{"compound": "beta-SnS", "space_group": "Cmcm", "method": "r2SCAN+rVV10", "calculated direct band gap [eV]": 0.91, "experiment": "SnS (alpha-SnS, orthorhombic Pnma): smallest direct gap = 1.3 eV (single crystal, 300 K, spectroscopic ellipsometry)"}
{"compound": "La2YP2", "space_group": "P4/mbm", "method": "r2SCAN+rVV10", "remark": "metallic, and in good metals electrons carry most of the heat", "B/G": 1.75, "longitudinal sound velocity [km/s]": 4.84, "transverse sound velocity [km/s]": 2.76, "average elastic wave velocity vm [km/s]": 3.07, "Debye temperature θD [K]": 311, "minimum lattice thermal conductivity κ_min [W/(m·K)]": 0.67}
{"compound": "BaIn4Bi2", "space_group": "P42/mnm", "method": "HSE06", "calculated energy gap [eV]": 0.00}
{"compound": "Ta5W3", "space_group": "R32", "system": "under uniaxial strain of -1% in the [0001] direction", "method": "OFR2", "near-Fermi-level density of states (DOS, window half-width ≈ 0.2 eV) [states/eV per atom]": 1.015}
{"compound": "Nb2W3MoC6", "space_group": "Pmm2", "method": "GGA-PBEsol", "near-Fermi-level density of states (DOS, window half-width ≈ 0.4 eV) [states/eV per atom]": 0.455, "Hill shear modulus [GPa]": 214.9, "E_VRH [GPa]": 536.9, "Poisson's ratio (Voigt–Reuss–Hill average)": 0.249}
{"compound": "La7RuCl12", "space_group": "R-3", "method": "r2SCAN+rVV10", "enthalpy of formation [eV/atom]": -2.30}
{"compound": "SrHf2ZrN4", "space_group": "P2/m", "method": "r²SCAN", "rigidity modulus [GPa]": 153, "Young's modulus [GPa]": 371}
{"compound": "K4NaBi11Fe12O38", "space_group": "I-4m2", "method": "r2SCAN+rVV10", "bulk modulus B [GPa]": 97}
{"compound": "gadolinium scandium oxide", "space_group": "Pnma", "method": "HSE06", "calculated direct band gap [eV]": 6.18}
{"compound": "W2CuRuIr2Rh2", "space_group": "C222", "method": "OFR2", "remark": "doubtful: it includes the strain energy of another functional's geometry", "enthalpy of formation [eV/atom]": -0.16}
{"compound": "LiMg2InO4", "space_group": "I4/mmm", "method": "r2SCAN+rVV10", "magnetic moment per atom [μB per atom]": 0.00}
{"compound": "Na5UO6", "space_group": "C2/m", "method": "r²SCAN", "rms vibrational amplitude of Na in the a direction at 298 K [Å]": 0.137, "rms displacement u_rms of Na along [010] at T = 298 K [Å]": 0.107, "root mean square atomic displacement (Na, ∥ c, 298 K) [Å]": 0.136, "rms vibrational amplitude of U in the a direction at 298 K [Å]": 0.069, "rms displacement u_rms of U along [010] at T = 298 K [Å]": 0.069, "root mean square atomic displacement (U, ∥ c, 298 K) [Å]": 0.069}
{"compound": "α-quartz GeO2", "space_group": "P3121", "method": "r2SCAN+rVV10", "lattice parameter a [Å]": 4.924, "lattice parameter c [Å]": 5.650, "experiment": "a = 4.99, c = 5.65 Å (α, quartz type (C8))"}
{"compound": "yttrium ultraphosphate", "space_group": "Pnma", "method": "r²SCAN", "calculated direct band gap [eV]": 6.49}
{"compound": "RbTi2Br9", "space_group": "P2/c", "system": "Tb on Rb's site", "method": "r2SCAN+rVV10 with HSE06 band edges", "remark": "further charges may be stable", "ZPL (e⁻ capture at q = +2) [eV]": 1.45, "reorganization energy for electron capture by the q = +2 defect [eV]": 0.31, "mean phonon energy of the q → q − 1 electron-capture transition with q = +2 [meV]": 23, "lower limit of the Huang-Rhys parameter for electron capture at q = +2": 13.6, "classical barrier height Eb for radiationless electron capture at defect charge +2 [eV]": 1.06, "photoluminescence peak energy for radiative recombination of a conduction-band electron with the defect in charge state +2 [eV]": 1.14}
{"compound": "Hf4NiCuAs2", "space_group": "Pm", "method": "r²SCAN", "density of states at the Fermi energy [per eV per atom]": 0.57}
{"compound": "KIn4", "space_group": "I4/mmm", "method": "r²SCAN", "lattice parameter a [Å]": 4.848, "lattice parameter c [Å]": 12.74, "crystallographic density Dx [g cm⁻³]": 5.527, "nearest-neighbor distance averaged over all atoms [Å]": 3.084}
{"compound": "amorphous Si3N4", "system": "Co(i), arithmetic mean over sites", "method": "HSE06", "remark": "this method failed its lab check in oxides; a learned potential made the glass; often metastable; the carrier often lies away from the defect", "(3+/2+) CTL above the VBM [eV]": -0.25, "(3+/2+) CTL below the CBM [eV]": 4.46}
{"compound": "wurtzite BeO", "space_group": "P63mc", "system": "+2% biaxial strain in the (10-10) plane, other dimensions held", "method": "LDA", "lowest zone-center optical phonon frequency (negative if imaginary) [cm^-1]": 324.6, "average high-frequency dielectric constant": 3.112, "directionally averaged long-wavelength refractive index": 1.764, "experiment": "unstrained BeO (P63mc): electronic permittivity = 3 (optical dielectric constant); unstrained BeO (bromellite, P63mc): refractive index = 1.725"}
{"compound": "calcium monoselenide", "space_group": "P63/mmc", "method": "HSE06", "cell volume per atom [Å³/atom]": 26.6}
{"compound": "La2Ba2S3OCl2", "space_group": "Pm", "method": "r²SCAN", "enthalpy of formation [eV/atom]": -2.57}
{"compound": "Sr2PO3N(101) surface", "space_group": "Pnma", "system": "top layer 2 O, then Sr", "method": "r²SCAN", "outward displacement of the outermost O atoms relative to the slab centre [Å]": -0.11}
{"compound": "TiNbNi2", "space_group": "P4/mmm", "method": "r²SCAN", "density of states at the Fermi energy [per eV per atom]": 0.81}
{"compound": "UO3", "space_group": "Pm-3m", "method": "r²SCAN", "calculated energy gap [eV]": 1.84, "experiment": "band gap = 2.17 eV (experimental value quoted from Idriss)"}
{"compound": "spinel zinc gallium oxide", "system": "O(i)", "method": "r2SCAN with HSE06 band edges", "ZPL (e⁻ capture at q = +1) [eV]": 3.05, "reorganization energy for electron capture by the q = +1 defect [eV]": 1.16, "mean phonon energy of the q → q − 1 electron-capture transition with q = +1 [meV]": 86, "lower limit of the Huang-Rhys parameter for electron capture at q = +1": 13.4, "classical barrier height Eb for radiationless electron capture at defect charge +1 [eV]": 0.77, "photoluminescence peak energy for radiative recombination of a conduction-band electron with the defect in charge state +1 [eV]": 1.89}
{"compound": "Ti4IrRh", "space_group": "P4/mmm", "method": "HSE06", "calculated energy gap [eV]": 0.00}
{"compound": "amorphous Ge50Sb14Si6S30", "method": "r2SCAN+rVV10", "remark": "a learned potential made the glass; this method failed its lab check; its conductivities tend to be low", "thermal conductivity at room temperature from Allen-Feldman theory [W/(m·K)]": 0.228, "thermal diffusivity α at room temperature [mm²/s]": 0.150}
{"compound": "PdSiP", "space_group": "C2/m", "method": "r²SCAN", "density of states at the Fermi energy [per eV per atom]": 0.084}
{"compound": "SrAl2Ge2", "space_group": "P-3m1", "method": "HSE06", "calculated energy gap [eV]": 0.00}
{"compound": "LiCo2O4", "space_group": "C2/c", "method": "r2SCAN+U shifted to the HSE06 gap", "n(589 nm) at 10° from c": 2.63, "589 nm refractive index along an indicatrix axis inclined at 34° to a": 2.81, "index of refraction along b at a wavelength of 589 nm": 2.87}
{"compound": "NaInSe2", "space_group": "I-42d", "method": "r2SCAN+rVV10", "crystallographic density Dx [g cm⁻³]": 4.18, "decomposition energy (negative if stable) [meV per atom]": 41, "cohesive energy (E_coh) [eV/atom]": 3.27}
{"compound": "CuNb2S6", "space_group": "C2/m", "method": "r2SCAN+rVV10", "exfoliation energy [meV/Å²]": 21.5, "energy cost per atom of exfoliating a layer [meV per atom]": 70, "Fermi-level DOS of the isolated layer [per eV per atom]": 0.38, "work function W of the 2D sheet [eV]": 5.70, "layer thickness d (between outermost atomic centres) [Å]": 3.62}